{"formula": "Fe2Pd8Ag", "sg": "C2/m", "case": "(100) surface, 19.8 Å film", "xc": "HSE06 hybrid DFT", "calculated band gap [eV]": 0.00}
{"formula": "C8H20Br4N2Pb", "sg": "P21/c", "xc": "HSE06 hybrid DFT", "calculated band gap [eV]": 3.23}
{"formula": "Al2HgF6", "sg": "Fd-3m", "xc": "DD-RSH-CAM with spin-orbit coupling", "calculated band gap [eV]": 6.21}
{"formula": "Ca3Si8H", "sg": "R-3m", "xc": "r2SCAN meta-GGA", "calculated band gap [eV]": 0.00}
{"formula": "La2UPuN6", "sg": "P21/c", "xc": "HSE06 hybrid DFT", "calculated band gap [eV]": 1.91}
{"formula": "Al2Se3", "sg": "Cm", "experiment": "Al2Se3 (α): band gap 3.1 eV", "xc": "HSE06 hybrid DFT", "calculated band gap [eV]": 2.50}
{"formula": "MgP2", "sg": "Pna21", "xc": "DD-RSH-CAM", "calculated band gap [eV]": 2.22}
{"formula": "Au2Zr", "sg": "P6/mmm", "xc": "r2SCAN meta-GGA", "calculated band gap [eV]": 0.00}
{"formula": "Ca2MgSi2O7 (dicalcium magnesium disilicate)", "sg": "P-421m", "experiment": "optical gap 7.0 eV (roughly, between 10 K and room temperature, from the excitation spectra of Eu²⁺)", "xc": "GW (G0W0@r²SCAN)", "calculated band gap [eV]": 7.71}
{"formula": "devitrite (Ca3Na2Si6O16)", "xc": "r2SCAN meta-GGA", "calculated band gap [eV]": 4.97}
{"formula": "MoIn2SbO8", "sg": "Cmmm", "xc": "HSE06 hybrid DFT", "calculated band gap [eV]": 2.67}
{"formula": "Mg2Zn2CdSe4Te", "sg": "Cm", "case": "R3m order with 20% unlike pairs", "xc": "DFT (PBEsol)", "calculated band gap [eV]": 0.50}
{"formula": "LiBeSb", "sg": "P63mc", "xc": "WC", "calculated band gap [eV]": 0.83}
{"formula": "Mg2ZnWN4", "sg": "I-42m", "xc": "HSE06 hybrid DFT", "calculated band gap [eV]": 3.21}
{"formula": "Al2Se5", "sg": "I4/m", "case": "-1% uniaxial strain along [100]", "xc": "GW (G0W0@HSE06)", "calculated band gap [eV]": 2.77}
{"formula": "Al2Ga2BAs5", "sg": "R3m", "xc": "HSE06 hybrid DFT", "calculated band gap [eV]": 0.91}
{"formula": "Cu2ZnGeSe4", "sg": "I-4", "experiment": "band gap 1.38 eV (powder, diffuse reflectance)", "xc": "HSE06 hybrid DFT", "calculated band gap [eV]": 1.05}
{"formula": "ordered Cd0.5Zn0.5GeSb2", "sg": "I-4", "xc": "HSE06 hybrid DFT", "calculated band gap [eV]": 0.24}
{"formula": "RbCdGeP2", "sg": "P-1", "xc": "HSE06 hybrid DFT", "calculated band gap [eV]": 1.64}
{"formula": "SrLiSb", "sg": "P63/mmc", "xc": "r²SCAN0", "calculated band gap [eV]": 2.25}
{"formula": "C12H7N3OS", "sg": "Cc", "xc": "HSE06 hybrid DFT", "calculated band gap [eV]": 3.89}
{"formula": "Rh2BaAsP", "sg": "I4mm", "xc": "rSCAN", "calculated band gap [eV]": 0.00}
{"formula": "AuTa2", "sg": "Fmmm", "xc": "r2SCAN meta-GGA", "calculated band gap [eV]": 0.00}
{"formula": "C6H16Br6N4O4Re", "sg": "P-1", "xc": "HSE06 hybrid DFT", "calculated band gap [eV]": 2.89}
{"formula": "Pd3W2Nb", "sg": "P4/mmm", "xc": "HSE06 hybrid DFT", "calculated band gap [eV]": 0.00}
{"formula": "HgGa4Sb4Te", "sg": "Cm", "xc": "HSE06 hybrid DFT", "calculated band gap [eV]": 0.49}
{"formula": "SnPd2Ca", "sg": "P63/mmc", "case": "(10-10) slab, 3.9 Å thin film", "xc": "HSE06 hybrid DFT", "calculated band gap [eV]": 0.00}
{"formula": "SrYAl6", "sg": "Pmm2", "xc": "r2SCAN meta-GGA", "calculated band gap [eV]": 0.00}
{"formula": "Pt7V6", "sg": "R-3m", "xc": "optB86b-vdW+SOC", "calculated band gap [eV]": 0.00}
{"formula": "Ca4SbSe2Cl", "sg": "I4/mmm", "xc": "SCAN+rVV10", "calculated band gap [eV]": 1.51}
{"formula": "NiTe2 (nickel ditelluride)", "sg": "Pnnm", "experiment": "NiTe2 (P-3m1): band gap 0 eV (a metal, no gap)", "xc": "DFT-LDA", "calculated band gap [eV]": 0.00}
{"formula": "IrMnLiO6", "sg": "C2", "xc": "HSE06 hybrid DFT", "calculated band gap [eV]": 0.80}